Formula	Space group	System	Functional	Remark	Result	experiment
KZnInSbAs (100) surface	Pnma, #62	-	r2SCAN+rVV10	-	surface energy 0.6 J/m2	-
CaPtGe	Pnma	-	r²SCAN	-	interband ε2 (3 eV) 9.7; interband ε2 (5 eV) 7.1	-
ZnO (zinc(II) oxide)	I4/m, #87	-	HSE06	-	theoretical band gap 2.8 eV	ZnO (hexagonal): band gap = 3.2 eV (300 K, direct)
MgMn2Ge4O12	C2, #5	-	r2SCAN+U	-	elastic constant (C44) 52.7 GPa; elastic constant (C55) 56.9 GPa; elastic constant (C66) 58.8 GPa; elastic constant (C15) 15.4 GPa; elastic constant (C25) 2.5 GPa; elastic constant (C35) -4.2 GPa	-
CaCu	Pnma, #62	-	r²SCAN	-	absorption of a small sphere in water (400 to 700 nm) 38 μm²/μm³; absorption of a small sphere in water (700 to 1350 nm) 5.3 μm²/μm³	-
TeSe3O	P1	-	HSE06 with spin-orbit coupling	-	excess of the least direct gap over the band gap with spin-orbit coupling in HSE06 0.30 eV	-
orthorhombic Rb2P3(011)/NaCl-type LiH(100) interface	-	-	r2SCAN+rVV10	-	work of separation 0.255 J/m²; shortest distance across 2.67 Å; interface dipole -1.06 eV	-
YCuZnAl	F-43m	-	r²SCAN	-	reflectance (450 nm) 53 %; reflectance (550 nm) 61 %; reflectance (633 nm) 56 %; reflectance (650 nm) 53 %	-
RbCdInBr6	P312, #149	-	r2SCAN+rVV10	-	volume 35 Å³/atom	-
SrPtF6	R-3m	-	r2SCAN shifted to the HSE06 gap	-	onset of direct absorption at 1 per μm 5.01 eV; theoretical onset above band gap 0.21 eV; onset of direct absorption at 10 per μm 7.07 eV; direct absorption at 589 nm 0.00 per μm; efficiency of an ideal solar cell 0.5 μm thick by direct absorption 0.0 %	-
Sr5Ag2Sn	I4/mcm, #140	-	r²SCAN	-	bulk modulus 27 GPa	-
ThGeN	P21/m, #11	-	r²SCAN	-	unscreened plasma energy of free electrons 3.52 eV; least unscreened plasma energy over polarisations 1.89 eV; lowest plasmon 1.27 eV; interband onset 0.44 eV; width of clear window above plasmon 0.08 eV; sunlight absorbed by an opaque piece 64 %	-
ordered Sr3.5Ca0.5NiS6	R32, #155	-	LDA	doubtful: it includes the strain energy of another functional's geometry	energy of mixing from Ca4NiS6 and Sr4NiS6 in the R-3c structure -10.70 meV/atom	-
YAuZn4	Cmcm, #63	-	r²SCAN	-	absorption of a small sphere in water (400 to 700 nm) 19 μm²/μm³; absorption of a small sphere in water (700 to 1350 nm) 3.3 μm²/μm³	-
Sc2FePt9	P4/mmm, #123	-	r2SCAN+SOC	-	orbital moments (spins along c, Sc) -0.001 μB; orbital moments (spins along a, Sc) -0.002 μB	-
H2VO3	C2/c, #15	spins ferromagnetic	LDA	-	net moment 0.2 μB/atom	-
ZrPt3Zn2	P-3m1, #164	-	r²SCAN	-	electrons per atom (filled shells, Zr 4d) 3.0; band centre from the Fermi level (filled shells, Zr 4d) -3.31 eV; electrons per atom (filled shells, Pt 5d) 9.2; band centre from the Fermi level (filled shells, Pt 5d) -3.62 eV; electrons per atom (filled shells, Zn 3d) 10; band centre from the Fermi level (filled shells, Zn 3d) -7.50 eV	-
Rb2MnCl4F2	I4/mmm, #139	-	r2SCAN+U+rVV10	-	energy above hull 38 meV/atom; density 3.16 g/cm³	-
monoclinic LaCu6	-	-	r²SCAN	-	shear modulus 30.0 GPa; Young's modulus 82.2 GPa; Poisson ratio 0.37; density 8.28 g/cm³; hydrostatic bulk modulus 105 GPa	-
Zr3NbGa2C2	P-3m1	P-3m1 order with 0% unlike pairs	PBEsol	-	density of states within about 0.4 eV of the Fermi level 0.405 states/eV per atom; energy relative to the P3m1 order 9.407 meV/atom	-
PbSeO4 (lead selenate)	P21/c, #14	(001) facet, 7.0 Å film	rev-vdW-DF2	-	theoretical band gap 3.4 eV	bulk PbSeO4 (P21/c): band gap = 4.3 eV (powder, diffuse reflectance)
RbSiH5	Ima2	-	r²SCAN	-	energy above hull 38 meV/atom; cohesive energy 2.57 eV/atom; density 2.08 g/cm³	-
CaAcPH2	Cmcm	-	r²SCAN	-	band centre from the valence band top (filled shells, H 1s) -3.99 eV	-
VMnB3	Cmcm, #63	-	r²SCAN	-	energy of formation -0.7 eV/atom	-